Simulation summary

AgTeO₃ (space group P2₁/c, No. 14) | r2SCAN shifted to the HSE06 gap | refractive index at 589 nm in a direction 53° from the a axis 2.16 | n at 589 nm along the indicatrix axis 24° from the crystallographic c axis 2.27 | index of refraction along b at a wavelength of 589 nm 2.36
delta-NbN | SCAN | compression modulus 327 GPa [observed: bulk modulus 319 GPa (on a polycrystal)]
Th(111) (Fm3̄m) grown on MoO₂(101̄) (P2₁/c), coincidence cell 4 | r2SCAN+rVV10 | work of separation 3.25 J/m2 | d_min (film–substrate) 2.16 Å | Φ(Th) − Φ(MoO₂) -1.20 eV
ZnNa₂SiS₂Se₂ (space group Fmm2, No. 42), (010) in-plane biaxial strain of +1.2% | r²SCAN (remark: without LO-TO splitting) | top zone-centre optical mode 480 cm-1